DFT results

Within r²SCAN, Ga4Ni6Y [P-6m2] is found to have a bulk modulus of 152 GPa.
Within r2SCAN+rVV10, UCaK2Te4 [P2/m] is found to have an energy above hull of 0.0 meV/atom, a cohesive energy of 3.91 eV/atom, a density of 4.99 g/cm³ and a formation energy with spin-orbit coupling of -1.401 eV/atom.
Within r2SCAN+U, SnFeCaSrO6 [F-43m] is found to have a reflectance (450 nm) of 13 %, a reflectance (550 nm) of 6 %, a reflectance (633 nm) of 8 % and a reflectance (650 nm) of 11 %.
Within r²SCAN, TlRb3Te2 [Ibam] is found to have a r2SCAN gap without the coupling of 1.44 eV.
LiErSe2 [R-3m] was studied in r²SCAN, where its static permittivity equals 19.
Within r²SCAN, the 119Sn Mössbauer spectrum of BaIr4In2Sn4 [I-42m] is found to have an isomer shift against CaSnO3 or SnO2 (Sn) of 1.81 mm/s, a quadrupole splitting (Sn) of 2.30 mm/s, a field gradient Vzz (Sn) of -27.7 ×10²¹ V/m² and a field gradient's asymmetry (Sn) of 0.11.
Fr2NbOF5 [I4mm] was studied in PBEsol, where its lowest optical phonon at the zone centre (negative if imaginary) equals 16.38 cm⁻¹, its mean electronic relative permittivity equals 2.352, its long-wavelength refractive index (mean over directions) equals 1.534 and its birefringence (extraordinary less ordinary index) equals 0.035.
Fe3O4F2 [C2/m] was studied in r2SCAN+U, where its theoretical band gap equals 0.3 eV.
Within r²SCAN, BiSn8 [I4/mmm] is found to have an interband ε2 (0.5 eV) of 131, an interband ε2 (0.75 eV) of 47, an interband ε2 (1 eV) of 33, an interband ε2 (1.25 eV) of 28, an interband ε2 (1.5 eV) of 33 and an interband ε2 (2 eV) of 20.
Within PBEsol, Ga3PtMg [I4mm] is found to have an energy of formation of -0.4 eV/atom.
Within r²SCAN, Ga2Pt2Rh [P-3m1] is found to have a mean Bader charge (Rh) of -0.36 e, a mean Bader charge (Pt) of -0.66 e and a mean Bader charge (Ga) of 0.83 e.
Within r²SCAN, Ag11Ba3 [Immm] is found to have a unscreened plasma energy of free electrons of 4.03 eV, a least unscreened plasma energy over polarisations of 3.50 eV, a lowest plasmon of 7.63 eV, a plasmonic quality −ε1/ε2 at 633 nm of 0.75, a sunlight absorbed by an opaque piece of 35 % and a daylight through a 10 nm film of 38 %.
Within r²SCAN, pyrochlore gadolinium titanate is found to have a highest mode slope of 4.9 cm-1/GPa, a highest mode Gruneisen parameter of 1.29, a least Gruneisen parameter of modes from 50 cm-1 of -0.02 and a bulk modulus of 202 GPa. When it is measured, the bulk modulus is 176 GPa (high-pressure X-ray diffraction).
Cr2InBS6 [Pna21] was studied in r2SCAN+rVV10, where its largest atomic moment equals 2.61 μB, its magnetisation equals 0.00 T and its lead of parallel spins over the best other order equals -19 meV per magnetic atom.
Within r²SCAN, Rh2PrSbN [Cmcm] is found to have an energy of formation of -0.8 eV/atom.
NbTa3O6 [P-1] was studied in HSE06, where its energy of formation equals -2.5 eV/atom.
SnGaIn2Ba [Imm2] was studied in r²SCAN, where its mean Bader charge (Ba) equals 1.30 e, its mean Bader charge (In) equals -0.21 e, its mean Bader charge (Ga) equals -0.31 e and its mean Bader charge (Sn) equals -0.57 e.
SnCaI4 [P2/m] was studied in r2SCAN+rVV10, where its mean electron mass equals 0.55 m_e.
Within the study of a defect in DD-RSH-CAM (with r2SCAN+rVV10's lattice and size correction), a F interstitial (F_i) in InSiTe3 [P-31m] is found to have a defect's donor level by DD-RSH-CAM, below the conduction-band bottom of 0.56 eV, a defect's acceptor level by DD-RSH-CAM, above the valence-band top of 0.51 eV and a defect's deepest level by DD-RSH-CAM, from the nearer band edge of 0.51 eV.
V2Gd2O7 [C2] was studied in r2SCAN+U, where its effective density of valence states at 300 K equals 1.3e+20 per cm³, its distance to the next valence band of its spin equals 0.04 eV and its distance to the valence top of the other spin equals 2.59 eV.
orthorhombic Ni2Ge(100)/rhombohedral Al2O3(11-23) was studied in r2SCAN+rVV10, where its shortest distance across equals 2.04 Å and its interface dipole equals 0.829 eV.
Within r2SCAN+U+rVV10, N2H8VOF4 [Pna21] is found to have an electron mass (along c) of 5.1 m_e and an electron mass (along a) of 43 m_e.
Cu on the Al site (Cu_Al) in Al2Ag2SeS3 [C2] was studied in the study of a defect (r2SCAN, against HSE06's band edges), where its defect's formation energy in mid-gap, under the growth that favours it equals 1.02 eV.
Within r²SCAN, chalcopyrite zinc germanium diarsenide [I-42d] is found to have an energy of formation of -0.2 eV/atom. Experiment gives ZnGeAs2 (I-42d) a formation enthalpy of -0.19 eV/atom.
GaZn16Y2 [R3m] was studied in r²SCAN, where its resistivity times mean free path along worst axis equals 23.5 ×10⁻¹⁶ Ω m².
Fe2La3B2N3 [I4/mmm] was studied in r²SCAN, where its elastic constant (C11) equals 214 GPa, its elastic constant (C12) equals 156 GPa, its elastic constant (C13) equals 71.2 GPa, its elastic constant (C33) equals 235 GPa, its elastic constant (C44) equals 71.0 GPa and its elastic constant (C66) equals 117 GPa.
Within r2SCAN+rVV10, C8H16LiNO [P-1] is found to have a quadrupole coupling size (O) of 11.4 MHz, a highest NQR line (O) of 3.08 MHz, a field gradient Vzz (N) of -11.2 ×10²¹ V/m², a field gradient's asymmetry (N) of 0.04, a quadrupole coupling size (N) of 5.52 MHz and a highest NQR line (N) of 4.20 MHz.
C6H10N2S2 [C2/c] was studied in r2SCAN+rVV10, where its bulk over shear modulus equals 1.96, its longitudinal sound speed equals 3.96 km/s, its transverse sound speed equals 2.18 km/s, its mean sound speed equals 2.43 km/s, its Debye temperature equals 340 K and its minimum lattice thermal conductivity equals 1.0 W/(m K).
Within r²SCAN, Ba3Zn3TeO14P2 [P321] is found to have a volume of 14 Å³/atom. Experiment gives Ba3Zn3TeO14P2 (P321) a volume of 14.28 Å³/atom (293 K, diffraction).
Sc2Tb2BaLi2Te6 [R-3m] was studied in r²SCAN (remark: 4f moments left out), where its net moment equals 0.0 μB/atom.
A pair made of a vacant O site and a vacant Al site (Va_O–Va_Al) in α-aluminium oxide [R-3c] was studied in HSE06, where its net spin moment (charge +1) equals 2 μB.
IrRhW [P21/m] was studied in r²SCAN, where its resistivity times mean free path along worst axis equals 18.5 ×10⁻¹⁶ Ω m².